When BaPdZrS3 (P21/m) is calculated with HSE, the calculated minimum direct energy gap is 0.51 eV, the calculated fundamental gap including spin–orbit effects is 0.41 eV and the calculated smallest same-k valence-to-conduction gap with SOC is 0.51 eV.

We ran HSE on Li2SnSe3 (Cc) and found that its calculated minimum direct energy gap is 2.20 eV, its ρ is 3.97 g cm⁻³ and its E_hull (compound itself excluded from the hull) is -22 meV per atom. As measured, Li2SnSe3 (monoclinic) has a density of 4.078 g/cm³ (single crystal, calculated from X-ray cell).

When alpha-P4S5 is calculated with HSE, the calculated minimum direct energy gap is 3.23 eV and the calculated fundamental gap including spin–orbit effects is 3.16 eV.

When cubic ZrW2O8 (P2_13) (structure from r2SCAN relaxation) is calculated with CAM-B3LYP, the calculated minimum direct energy gap is 8.43 eV. When it is measured, the band gap is 4.0 eV.

We ran HSE on Fr2NaScI6 (Fm-3m) and found that its calculated minimum direct energy gap is 3.40 eV, its calculated fundamental gap including spin–orbit effects is 3.17 eV and its calculated smallest same-k valence-to-conduction gap with SOC is 3.19 eV.

We ran HSE on BaDyFe2O5 (Pmma) (remark: 4f levels left out) and found that its calculated minimum direct energy gap is 1.99 eV.

When GaAlSb2 (P-4m2) is calculated with r²SCAN+rVV10, the calculated minimum direct energy gap is 0.90 eV.

We ran r²SCAN+U on CsMn(HSO4)(SO4)·2H2O (P1) and found that its calculated minimum direct energy gap is 4.65 eV.

We ran r²SCAN+rVV10 on Ca2CuZn2P3 (P6_3/mmc) and found that its calculated minimum direct energy gap is 0.74 eV.

We ran HSE on rocksaline MgWN2 and found that its calculated minimum direct energy gap is 2.41 eV and its calculated fundamental gap including spin–orbit effects is 1.57 eV.

We ran GW (G₀W₀@r²SCAN) on Mg2OSe (Pmmn) and found that its calculated minimum direct energy gap is 4.57 eV, its QP weight at the VBM is 0.80, its QP weight at the CBM is 0.83, its calculated fundamental gap including spin–orbit effects is 4.50 eV and its calculated smallest same-k valence-to-conduction gap with SOC is 4.53 eV.

When Cu4(NH3)(CN2)2 (P6_3mc) is calculated with HSE, the calculated minimum direct energy gap is 3.14 eV and the calculated fundamental gap including spin–orbit effects is 3.06 eV.

When RbTlNpF6 (P-31c) is calculated with r²SCAN+U, the calculated minimum direct energy gap is 2.89 eV and the calculated fundamental gap including spin–orbit effects is 2.65 eV.

We ran HSE on Ca4Sb2Te (I-42d) and found that its calculated minimum direct energy gap is 2.08 eV, its calculated fundamental gap including spin–orbit effects is 1.66 eV and its calculated smallest same-k valence-to-conduction gap with SOC is 1.87 eV.

When Sr2Nb2O7 (Cmc21) is calculated with HSE, the calculated minimum direct energy gap is 4.41 eV. As measured, it has a band gap of 3.87 eV (layered perovskite, powder, UV-vis diffuse reflectance spectroscopy).

When GaI2Cl (P-1) is calculated with HSE, the calculated minimum direct energy gap is 3.24 eV, the calculated fundamental gap including spin–orbit effects is 3.01 eV and the calculated smallest same-k valence-to-conduction gap with SOC is 3.01 eV.

We ran HSE on C14H15N5S2 (P-1) and found that its calculated minimum direct energy gap is 3.00 eV and its calculated fundamental gap including spin–orbit effects is 2.95 eV.

When Sr2DyMoO6 (P2_1/c) is calculated with HSE (remark: 4f levels left out), the calculated minimum direct energy gap is 1.38 eV.

We ran HSE on V2O2BrCl (Pmm2) and found that its calculated minimum direct energy gap is 3.01 eV.

We ran HSE on β-ZnMoO4 and found that its calculated minimum direct energy gap is 3.55 eV. As measured, ZnMoO4 (P2/c) has a band gap of 3.17 eV (powder, diffuse reflectance).

We ran r²SCAN+rVV10 on CsHoS2 (P6_3/mmc) (remark: 4f levels left out) and found that its calculated minimum direct energy gap is 3.13 eV.

We ran HSE on Ca3Zn2Ta2SiO12 (I41/acd) and found that its calculated minimum direct energy gap is 5.25 eV.

We ran HSE on Mg3SeS2 (P-3m1) and found that its calculated minimum direct energy gap is 3.87 eV, its calculated fundamental gap including spin–orbit effects is 2.79 eV, its ρ is 3.24 g cm⁻³ and its E_hull (compound itself excluded from the hull) is 17 meV per atom.

We ran HSE on K3In2I5 (C2/m) and found that its calculated minimum direct energy gap is 3.03 eV, its calculated fundamental gap including spin–orbit effects is 2.89 eV and its calculated smallest same-k valence-to-conduction gap with SOC is 2.94 eV.

When Tl3Br5Cl (C2/m) is calculated with r²SCAN+rVV10, the calculated minimum direct energy gap is 1.21 eV and the calculated fundamental gap including spin–orbit effects is 1.06 eV.

We ran r²SCAN+rVV10 on AgBr3 (R-3m) and found that its calculated minimum direct energy gap is 0.33 eV.

When SnCl4·3H2O (P2_1/c) is calculated with HSE, the calculated minimum direct energy gap is 4.87 eV, the calculated fundamental gap including spin–orbit effects is 4.86 eV and the calculated smallest same-k valence-to-conduction gap with SOC is 4.86 eV.

When Cs3NiH5 (P4/mbm) is calculated with r²SCAN, the calculated minimum direct energy gap is 1.97 eV.

When FeOF (P21/m) is calculated with r²SCAN+U+rVV10, the calculated minimum direct energy gap is 2.34 eV.

We ran GW (G₀W₀@r²SCAN) on ScOF (P21/c) and found that its calculated minimum direct energy gap is 7.83 eV, its QP weight at the VBM is 0.76 and its QP weight at the CBM is 0.79.

When C9H9CuNO2S (P-1) is calculated with HSE, the calculated minimum direct energy gap is 2.71 eV.

When Ca2Ti6O11N2 (Cm) is calculated with HSE, the calculated minimum direct energy gap is 3.73 eV and the calculated fundamental gap including spin–orbit effects is 3.69 eV.